zinc-blende CdTe (F-43m), +1% biaxial strain in the (001) plane, other dimensions held by GLLB-SC → electron effective mass 0.08 electron masses; vs experiment: unstrained CdTe (F-43m): electron mass = 0.11 m_e (298 K)
K5Cu4O9 (Immm) by r2SCAN → formation energy -1.1 eV per atom
Ge3Si (R3m), -2.4% biaxial strain in the (11-20) plane by GFN1-xTB (tight binding) → theoretical band gap 0.0 eV
Ga2PSb (Pmn21), (110) surface, 10.7 Å film by LDA → theoretical smallest direct gap 0.911 eV
MgFe(CN)4 (Cmmm), no spin by r2SCAN → density 2.35 g/cm³, cohesive energy 5.53 eV/atom
La3Ac3Sb2Se6 (R3) by r2SCAN+rVV10 → density 7.29 g/cm³, energy above competing phases 18 meV/atom, cohesive energy 5.40 eV/atom
WSBr4 (I4) by r2SCAN+D4 → depth of the polar well 127.1 meV per atom, barrier to reversing the polarisation 127.1 meV per atom
TiNbN2 (P-6m2) by PBEsol → density 6.939 g/cm³, mean distance to the nearest neighbour 2.165 Å, lattice constant a 2.907 Å, lattice constant c 5.520 Å, mean distance from the Nb site to its 6 nearest neighbours 2.189 Å
Sr2Ca5N10 (C2/m) by r2SCAN → volume 15 Å³ per atom
Na2Sb4O7 (C2/c) by r2SCAN → volume 18 Å³ per atom; vs experiment: volume = 17.61 Å³/atom (diffraction)
CuBr, doped with 10^18 cm⁻³ Li, grown at 150 °C with anion share 1 by VASP (PBEsol with hybrid band edges) → log10 of the holes per cm³ 15.38, acceptor level 0.238 eV, log10 of the compensating charge per cm³ 18.91, supersaturation -0.329 eV
corundum-type In2S3 by PBE → volume 23 Å³ per atom; vs experiment: volume = 21.83 Å³/atom (diffraction)